First-principles data

Formula, Symmetry, Case, Theory, Remark, Result, experiment
CdBe3S3Se, Pmm2, -1.5% uniaxial strain along [100], r²SCAN, -, lowest optical phonon at the zone centre (negative if imaginary) 67.40 cm⁻¹, -
Pt2IrZn, Cmmm, on the lattice of Pt2NiZn, PBEsol, -, calculated band gap 0.00 eV, -
LaRh6GeAs3, P-6m2, -, r²SCAN, -, volume 15.9 Å³ per atom, -
strontium tungsten oxide (Sr3W2O9), R-3c, -, HSE06, -, electronic permittivity 3.68; refractive index 1.92; birefringence 0.011; reflectance below the gap 0.099; electronic polarisability 21.1 Å³ per formula unit, -
Li4Hg3Bi, I4/mmm, -, r²SCAN, -, interband ε2 (3 eV) 6.9; interband ε2 (5 eV) 3.1, -
RbNaS, P4/nmm, on the lattice of CsNaS, HSE06, -, calculated smallest direct gap 3.067 eV, -
hafnium zirconium selenide (HfZr2Se6), P-31c, +2% biaxial strain in the (0001) plane, r2SCAN+D3(BJ), -, calculated smallest direct gap 1.273 eV, -
C14N2H6SeS, P1, at 3 GPa, r2SCAN+D3(BJ), -, lattice constant a 3.555 Å; lattice constant b 5.591 Å; lattice constant c 11.91 Å; density 2.223 g/cm³; mean distance to the nearest neighbour 1.251 Å; shortest distance from Se to its first shell of neighbours 1.858 Å, -
Be-Zr-Ti compound Be4ZrTi, Immm, +0.5% biaxial strain in the (001) plane, PBEsol, -, lowest optical phonon at the zone centre (negative if imaginary) 84.81 cm⁻¹, -
K2Se2O7, C2/c, -, r²SCAN, -, gap slope with pressure 38.4 meV/GPa; calculated gap slope with log volume -1.01 eV; calculated least direct gap slope with log volume -1.32 eV; hydrostatic bulk modulus 26.3 GPa, -
2H-MoS2, P63/mmc, interstitial H next to interstitial H, HSE06, -, net spin moment (charge 0) 0 μB, -
barium neodymium nickel oxide (BaNd2NiO5), Immm, -, r2SCAN+U, -, electron density of states mass 0.97 m_e; effective density of conduction states at 300 K 2.4e+19 per cm³; distance to the next conduction band of its spin 0.88 eV; hole mass 1.9 m_e; hole density of states mass 5.1 m_e; effective density of valence states at 300 K 2.9e+20 per cm³, -
CaLa4Y15, P4/mmm, -, r²SCAN, -, mean Bader basin volume (Ca) 18.3 Å³; mean Bader basin volume (La) 38.0 Å³; mean Bader basin volume (Y) 34.8 Å³, -
nickel germanide (Ni2Ge), P63/mmc, -, r²SCAN, -, lattice constant a 3.980 Å; lattice constant c 5.031 Å; density 9.144 g/cm³; mean distance to the nearest neighbour 2.370 Å; shortest distance from Ge to its first shell of neighbours 2.298 Å; longest distance from Ge to its first shell of neighbours 2.620 Å, a = 3.96 Å (NiAs type)
Y-Rh-Zn-Al compound Y4RhZn2Al, R-3m, -, r²SCAN, -, interband ε2 (3 eV) 15; interband ε2 (5 eV) 6.4, -
francium indium sulfide (Fr3InS3), C2/m, -, r2SCAN+rVV10, -, volume 38.2 Å³ per atom, -
Ca2Fe2O5, Pnma, -, r2SCAN+U and HSE06, -, electronic permittivity 4.33; ionic permittivity 12.2; refractive index 2.08; birefringence 0.054; reflectance below the gap 0.123; electronic polarisability 14.1 Å³ per formula unit, -
glassy ZrO2-TiO2-La2O3-SrO (molar ratio 46.3:28.2:13:12.4), -, -, r2SCAN+rVV10, a learned potential made the glass, harmonic heat capacity (100 K) 0.192 J/(g K); harmonic heat capacity (150 K) 0.289 J/(g K); harmonic heat capacity (200 K) 0.362 J/(g K); harmonic heat capacity (250 K) 0.414 J/(g K); harmonic heat capacity (300 K) 0.452 J/(g K); harmonic heat capacity (400 K) 0.499 J/(g K), -
calcium palladium vanadium oxide (CaPd3V4O12), R-3, -, r2SCAN+U, -, bulk modulus 226 GPa, -
lanthanum palladium germanide (La2PdGe3), Imm2, -, r²SCAN, -, mean Bader charge (La) 1.53 e; mean Bader charge (Pd) -0.92 e; mean Bader charge (Ge) -0.72 e, -
murchisite (Cr5S6), -, "(2-1-14)-oriented surface, 3 S termination above 5 Cr", r²SCAN, -, outer atoms move out from slab middle (S) -0.05 Å, -
B1 CaO, -, -1.2% biaxial strain in the (110) plane, r²SCAN, -, "hole mass (harmonic mean over directions) 0.905 m_e; energy relative to the unstrained cell 3.192 meV/atom; mean in-plane stress, positive in tension -3.144 GPa", -
GeSiSe3, C2/m, "N on Se's site, site 4i at 0.15 0 0.59", HSE06, -, transition level above valence band (0/-1) 0.11 eV; transition level below conduction band (0/-1) 1.43 eV, -
IrSb2, P21/c, -, r²SCAN, -, calculated least direct gap 0.82 eV; calculated band gap with spin-orbit coupling 0.60 eV, "band gap 0.98 eV (polycrystal, from high-temperature transport measurements)"